Simulation summary

At the r²SCAN+rVV10 level, C₁₁H₁₁ClO₃ (No. 4) shows an energy above the convex hull of 273 meV per atom, a cohesive energy of the solid of 4.84 eV/atom and a mass density of 1.47 g/cm³.
According to r2SCAN, Fe₂MnSi (No. 131) has a magnetization M of 0.8 μB per atom. As measured, Fe2MnSi (Fm-3m) has a saturation moment per atom of 0.4625 μB (2 K, spontaneous magnetization).
At the HSE06 level, ZnNi₂O₅ (No. 59) shows a max abs(m) in Ni atomic spheres of 1.39 μB and a max abs(m) in O atomic spheres of 0.39 μB.
At the HSE06 level, Zr on Ta's site in amorphous Ta2O5 (remark: this method missed its lab check; a learned potential made the glass) shows a standard deviation of the vertical 0 → -1 trap level above the valence band edge, taken over sites of 0.40 eV.